SnNiCdSe4 [I-4]; PBEsol (remark: not the ground state); calculated E_gap 0.00 eV
ZnCd2O3 [Imm2]; HSE06; calculated E_gap 1.26 eV
monoclinic TiLi2O3; HSE06; calculated E_gap 4.76 eV
AlGaInMnO6 [P3m1]; HSE06; calculated E_gap 2.18 eV
MnTbO3 [Pnma]; rVV10 (remark: 4f levels left out); calculated E_gap 0.60 eV [experimental value: smallest direct gap = 1.7 eV (single crystal, 295 K, ellipsometry)]
Pd3Pt2In [P21/m]; r2SCAN; calculated E_gap 0.00 eV
BaTe3O7 [P21/c]; HSE06; calculated E_gap 4.51 eV
IrSrSb2 [Immm]; r²SCAN+rVV10; calculated E_gap 0.00 eV
LaYW2N6 [Amm2]; DD-PBE0; calculated E_gap 2.08 eV
In8Ni2BaO15 [Cmc21]; HSE06; calculated E_gap 2.78 eV
SnPt5Mg2 [Pbam]; HSE06; calculated E_gap 0.00 eV
Nb3Cu4 [I4/mmm]; SCAN; calculated E_gap 0.00 eV